Calculated properties

crystal & symmetry & system & functional & volume [Å^3/atom] & expt. \\
\hline
Y2SSe2 & C2/m & - & PET-MAD-S 1.6 (machine-learned potential) & 27.7 & - \\
Rb2LiBiCl6 & No. 225 & - & r²SCAN & 28.6 & - \\
Fr2NaGaCl6 & No. 225 & - & r²SCAN & 28.5 & - \\
Cu3Ag3In2 & R-3m & +1.5% biaxial strain in the (10-10) plane & r²SCAN & 16.3 & - \\
TiCu4 & I4/m & - & EAM (force field) & 12.9 & - \\
In2SnGeGa2Se6 & No. 38 & +0.75% biaxial strain parallel to (001) & PBEsol & 23.2 & - \\
TiTeS & P-3m1 & random alloy & r2SCAN+rVV10 & 24.0 & - \\
Hf3NbN4 & No. 221 & - & r²SCAN & 11.4 & - \\
RbAgH2 & No. 122 & - & r²SCAN & 17.5 & - \\
LuOs2Si2 & No. 139 & - & r²SCAN & 16.3 & - \\
SrCoRhO6 & No. 1 & - & r2SCAN+U & 13.0 & - \\
Ru2InSi & No. 123 & - & r²SCAN & 14.4 & - \\
BaSi2 & No. 191 & - & r²SCAN & 25.0 & volume 26.87 Å³/atom (diffraction) \\
Pd3Al4Ge & No. 160 & - & r²SCAN & 16.4 & - \\
LiBa2AgAs2 & No. 187 & - & r²SCAN & 27.5 & - \\
C16H17ClN2O3 & P-1 & - & r2SCAN+rVV10 & 9.1 & - \\